DFT results

At the GGA-PBEsol level, ScTiW4 (F-43m) shows a frequency of the lowest Γ-point optical mode (negative values denote imaginary frequencies) of 123.3 1/cm, an electron-phonon coupling constant λ of 0.200 and an electron mean free path (EMFP) at 300 K of 10.01 nm. According to DFT-LDA, InBiO4 (Cmmm) has a frequency of the lowest Γ-point optical mode (negative values denote imaginary frequencies) of -43.49 1/cm. According to r2SCAN+rVV10, the AgI (001) surface (P4/nmm) (another cut) has an E_surf of 0.17 J/m². According to SevenNet-l3i5 (machine-learned potential), InCrO2 (R-3m) (remark: without LO-TO splitting) has a top zone-centre optical mode of 517 1/cm. At the r2SCAN+U level, MnAsO4 (Pnc2) shows a magnetic moment per atom of 0.00 μB per atom. According to r²SCAN, Sc2Fe3Si (P63/mmc) has a shear modulus of elasticity of 90 GPa and a Young's modulus E of 217 GPa. At the DFT-LDA level, MgRuCuZn (Pmmm) (+1.2% biaxial strain in the (001) plane) shows a DOS within ~0.2 eV of EF of 0.438 states/eV per atom, an average Fermi velocity of 4.261 10⁵ m/s, an energy relative to the unstrained structure of 3.109 meV/atom and a mean in-plane stress σ∥ (positive = tensile) of 3.132 GPa. At the r2SCAN+rVV10 level, Fr2Se3 (Cmc2_1) shows an effective hole mass along the crystallographic c axis of 2.4 m0, a hole effective mass along [100] of 3.8 m0 and a mh* along b of 18 m0. According to r²SCAN, ordered Cd0.5Zn0.5O (P-4m2) has an electron effective mass for density of states calculations of 0.099 m0, a conduction band effective density of states Nc at 300 K of 7.8e+17 per cm³, a hole effective mass of 1.4 m0, a DOS effective mass m*_DOS (holes) of 2.5 m0, a VB effective density of states at 300 K of 1e+20 per cm³ and an energy separation between the two highest valence bands of 0.00 eV. At the r²SCAN level, Ta2NbSe4 (C2/m) (remark: metallic, and in good metals electrons carry most of the heat) shows a K/μ of 1.64, a longitudinal wave velocity of 4.35 km s⁻¹, a S-wave velocity VS of 2.53 km s⁻¹, an average elastic wave velocity vm of 2.80 km s⁻¹, a Debye temperature (ΘD) of 306 K and a minimum lattice thermal conductivity of 0.70 W m-1 K-1. According to r2SCAN+rVV10, KPrTe4 (P4/nbm) (at 300 K) has a median phonon group velocity (heat-carrying modes, minimum-κ direction) of 0.98 km s⁻¹ and a median relaxation time of heat-carrying phonons along the lowest-κ direction of 16 ps. According to r²SCAN, Ba3IrO7 (P4/mbm) has a resistivity–mean free path product along the worst axis of 87.5 ×10⁻¹⁶ Ω m² and a current spin polarisation P of 100 %. At the HSE level, davemaoite (CaSiO3) (Pm-3m) (+3% biaxial strain in the (110) plane) shows a frequency of the lowest Γ-point optical mode (negative values denote imaginary frequencies) of 170.1 1/cm. According to DD-RSH-CAM+SOC, Ba2BeN2 (I4/mmm) (-1.5% uniaxial strain along [100]) has a calculated bandgap energy of 2.05 eV. At the rev-vdW-DF2 level, Sc2HfN3 (Immm) shows a DOS within ~0.2 eV of EF of 0.177 states/eV per atom. At the r²SCAN level, a dilute oxygen substitutional on nitrogen (ON) in Ca2W2N5 (C2/m) (remark: with a chemical potential of -0.28 eV for the replaced atom) shows a heat of solution ΔH_sol from the pure element of -2.37 eV. According to r²SCAN, Sr2Pt6BP (R-3m) has a size of the B NMR quadrupolar coupling CQ of 0.194 MHz, a max. NQR freq. (B) of 0.097 MHz, a principal component of the electric field gradient at the phosphorus site of -2.78 ×10²¹ V/m² and an asymmetry parameter η of the P EFG tensor of 0.00. According to r²SCAN, NaSc2BiO6 (R3) (remark: doubtful) has a hole effective mass mh* harmonically averaged over directions of 4.957 m0. At the SCAN level, V2Ta (P-3m1) (on the lattice of V2W) shows a calculated bandgap energy of 0.00 eV. Experiment gives unstrained V2Ta (C-15, Fd-3m) a band gap of 0 eV (a metal, no gap). At the r²SCAN level, wurtzite ZnS (P63mc) shows an elastic stiffness c33 of 152 GPa, an elastic stiffness c44 of 29.6 GPa and an elastic stiffness c66 of 34.5 GPa. Measurements on it find a C33 of 138 GPa (single crystal, ultrasonic), a C44 of 28 GPa (single crystal, ultrasonic) and a C66 of 32.4 GPa. According to PBEsol on HSE06 bands, CB electrons in luzonite Ga0.75Al0.25As has an energy of the highest-frequency phonon mode of 45 meV. At the r2SCAN+rVV10 level, C11H17NO9Zn (P1) shows an electron effective mass at 15° from the c axis of 16 m0 and an electron effective mass at 19° from the b axis of 19 m0. According to r²SCAN, FePt3 (Cmmm) has a L* value of 86, a CIELAB a* of 0.00, a CIELAB b* of 3 and a CIELAB chroma C* of 3. At the r2SCAN+rVV10 level, Mg2CdSeS2 (Cmc2_1) shows a stiffness matrix element C44 of 16.0 GPa, a stiffness matrix element C55 of 15.9 GPa and a stiffness matrix element C66 of 17.3 GPa. According to MACE-MPA-0 (machine-learned potential), SrCaIr4Ge4 (Cmmm) has a volume per atom of 19.0 Å3/atom. At the r2SCAN+rVV10 level, C3H5ClCu2N4S (C2/c) shows an electron effective mass for density of states calculations of 12 m0, a conduction band effective density of states Nc at 300 K of 1.1e+21 per cm³, a CB1–CB2 separation of 0.00 eV, a hole effective mass of 28 m0, a DOS effective mass m*_DOS (holes) of 12 m0 and a VB effective density of states at 300 K of 1.1e+21 per cm³. According to r²SCAN, MgPt2Zn2 (P4/mbm) has a resistivity–mean free path product along the worst axis of 17.4 ×10⁻¹⁶ Ω m². According to r2SCAN+rVV10, C14H10ClN3O4 (P-1) has an E_f of -0.20 eV atom⁻¹. According to r²SCAN, La8RhIr3Au4 (R-3m) has a volume per atom of 27.9 Å3/atom. According to r²SCAN, BaGa2SiS6 (P1) (at 600 K) has a κ_lat (a axis) of 0.58 W m-1 K-1, a lattice thermal conductivity along the b axis of 0.62 W m-1 K-1 and a lattice thermal conductivity along [001] of 0.59 W m-1 K-1. According to r²SCAN, IrGe2 (Pnnm) has a resistivity–mean free path product along the worst axis of 21.9 ×10⁻¹⁶ Ω m². At the r2SCAN+rVV10 level, PdGeTe4 (P2/m) shows an E_exf of 34.1 meV/Å^2, an exfoliation energy of 163 meV/atom, an exfoliation energy without layer relaxation of 44.1 meV/Å^2, a monolayer density of states at the Fermi level of 0.49 per eV per atom and a monolayer work function of 4.98 eV.